- gamma-Na₂B₄O₇: r2SCAN r2SCAN band gap without spin-orbit coupling 5.60 eV
- SrLa intermetallic (P4/nmm, no. 129), on the lattice of CaLa: PBEsol computed VBM–CBM gap 0.00 eV
- Cmcm NiB(111) on P-4m2 Ga2AsP(100) [zincblende (110)]: r2SCAN+rVV10 with HSE06 band edges (remark: this method failed a lab check: a barrier's change between two metals on one substrate) φ_Bn 1.09 eV, φ_Bp 0.67 eV
- YIn₂Sn intermetallic (P4/mmm, no. 123): r2SCAN number of 4d electrons per yttrium atom in filled states 2.3, centre of gravity of the occupied Y 4d states with respect to the Fermi energy -2.53 eV, number of 5s electrons per indium atom in filled states 1.2, centre of gravity of the occupied In 5s states with respect to the Fermi energy -5.46 eV, number of 5p electrons per indium atom in filled states 1.9, centre of gravity of the occupied In 5p states with respect to the Fermi energy -3.41 eV
- Mn₃Se₄Te₂ (P3m1, no. 156): HISS largest atomic spin magnetic moment 4.077 μB
- CoNiPd₂ intermetallic (P6̄m2, no. 187), double counting: fixed, bands: r2scan, kelvin: 600: r2SCAN+DMFT at 600 K with a fixed double counting smaller of the magnetic-ion shares of the valence and conduction band edge states in DMFT, taken as 0 when no gap exists or a wide band sets it 0.00 %
- AlGePo (R-3m): r2SCAN+rVV10 ⟨V_Bader⟩(Al) 10.6 Å^3, ⟨V_Bader⟩(Ge) 28.8 Å^3, ⟨V_Bader⟩(Po) 49.4 Å^3
- Ni₂Se₂BrCl (Pmm2, no. 25): HSE06 computed VBM–CBM gap 0.00 eV
- CaFe2Sb2(PO4)6 (R-3): r2SCAN+U nearest-neighbour bond length d(P–O) 1.50 Å, nearest-neighbour bond length d(Fe–O) 1.94 Å, nearest-neighbour bond length d(Sb–O) 1.95 Å, nearest-neighbour bond length d(Ca–O) 2.43 Å
- SrPdAlSi2 (I-4m2): r2SCAN Pd quadrupolar coupling constant C_Q (absolute value) 56.4 MHz, highest nuclear quadrupole resonance frequency of palladium 16.9 MHz, electric field gradient (EFG) V_zz at aluminum nuclei -1.36 ×10²¹ V/m², η of the EFG at Al 0.00, Al quadrupolar coupling constant C_Q (absolute value) 4.81 MHz, highest nuclear quadrupole resonance frequency of aluminum 1.44 MHz
- thallium niobium oxide TlNbO₄ (P2/c, no. 13): r2SCAN shifted to the HSE06 gap refractive index along the b axis at 589 nm 2.33, refractive index along the c axis at 589 nm 2.40, refractive index at 589 nm for light polarized along a 2.50
- Zr₄GeC₂As, (112̄0)-oriented film, about 8 Å thick, with Hf for the outermost Zr: PBEsol work function Φ 3.81 eV
- Rh₂Ga₉ intermetallic (Pc, no. 7): r2SCAN elastic stiffness C11 181 GPa, elastic stiffness C12 72.3 GPa, elastic stiffness C13 43.9 GPa, elastic stiffness C22 182 GPa, elastic stiffness C23 70.3 GPa, elastic stiffness C33 176 GPa
- Ti₄PdCu intermetallic (Cmmm, no. 65): LDA density of states within about 0.4 eV of the Fermi energy 0.795 states/eV per atom
- Cu₂SiO₃(101) slab (P2₁2₁2₁, no. 19): r2SCAN surface energy σ 0.67 J m-2
- CrN (I4/m): r2SCAN heat of formation -0.48 eV atom⁻¹; vs measured: CrN (Fm-3m): formation enthalpy -123.1 kJ/mol, or -0.6379 eV/atom (298 K)
- Ba₂La₂ZnW₂O₁₂ (R3̄, no. 148): r2SCAN computed VBM–CBM gap 3.66 eV; vs measured: band gap 3.75 eV (powder, diffuse reflectance)
- Rb2Cu3AcF12 (R-3m): r2SCAN magnetization M 0.22 Bohr magnetons per atom
- lutetium indium fluoride LuInF₆ (Fm3̄m, no. 225): r2SCAN shifted to the HSE06 gap static index of refraction (electronic only) 1.38, high-frequency relative permittivity 1.90, 589 nm refractive index 1.38, Abbe no. 100, threshold energy for direct absorption of 1 per micrometer 8.16 eV, computed E_onset − E_g 0.21 eV
- strontium palladium rhodium nitride Sr₂PdRhN₂ (Pmmm, no. 47): r2SCAN elastic stiffness C44 35.9 GPa, elastic stiffness C55 31.1 GPa, elastic stiffness C66 25.3 GPa
- Au₂SnBi intermetallic (Amm2, no. 38): r2SCAN total energy with respect to the Pmmn-ordered phase 21.80 meV/atom
- BaZnCl4 (Pbcn): r2SCAN+rVV10 heat of formation -2.23 eV atom⁻¹
- cerium actinium oxide Ce₂Ac₂O₇ (Fd3̄m, no. 227): r2SCAN r2SCAN band gap without spin-orbit coupling 2.55 eV
- LaYIr2Al (Imm2): r2SCAN ⟨V_Bader⟩(La) 21.1 Å^3, ⟨V_Bader⟩(Y) 15.7 Å^3, ⟨V_Bader⟩(Ir) 29.6 Å^3, ⟨V_Bader⟩(Al) 10.3 Å^3
- InBi4Se7 (P-3m1), +2% biaxial strain in the (0001) plane, other dimensions held: r2SCAN+rVV10 (remark: doubtful: the average over energy may be far from the value at the Fermi level itself, and can even change the other way) density of states within about 0.4 eV of the Fermi energy 0.242 states/eV per atom
- C₁₂H₁₆N₂O₄ (P1̄, no. 2): r2SCAN+rVV10 energy spacing of the two uppermost valence bands 0.08 eV
- scandium lanthanum aluminum oxide ScLaAl₂O₆ (P3̄m1, no. 164): PBEsol minimum optical phonon frequency ω_min at the Γ point (imaginary modes negative) 107.2 1/cm, mean clamped-ion dielectric constant 4.223, mean long-wavelength refractive index 2.055, birefringence (n_e − n_o) -0.048
- SrCaAg₄In₂ intermetallic (R3̄m, no. 166): r2SCAN computed VBM–CBM gap 0.00 eV
- α-Bi₂Mo₃O₁₂, Mn substitutional on Mo (Mn_Mo), site 4e at 0.26 0.13 0.8: r2SCAN with HSE06 band edges ZPL energy for electron capture by the 0 charge state 2.12 eV, reorganisation energy λ for electron capture by a centre of charge 0 0.89 eV, average phonon energy ⟨ħω⟩ for electron trapping at a defect of charge 0 70 meV, peak emission energy E_em for electron capture at charge 0 (if radiative) 1.23 eV, spectral width of the emission at room temperature (e⁻ capture, initial q = 0) 0.63 eV
- calcium gallium arsenide Ca₅Ga₂As₆ (Pbam, no. 55), Ca vacancy (V_Ca), site 4g at 0.17 0.51 0, in the growth that favours it most: r2SCAN with HSE06 band edges (remark: further charges may be stable) energy of defect formation with the Fermi level at the gap centre 1.12 eV
- Hf₃ZrRh₄ intermetallic (R3̄m, no. 166): r2SCAN avg. Bader charge (Hf) 1.62 e, avg. Bader charge (Zr) 1.51 e, avg. Bader charge (Rh) -1.59 e
- Cd₇PdCl₁₂F₆(0001) slab (P312, no. 149): r2SCAN+rVV10 surface ionisation potential from a semi-local functional 8.08 eV, semilocal electron affinity χ = E_vac − E_C 6.11 eV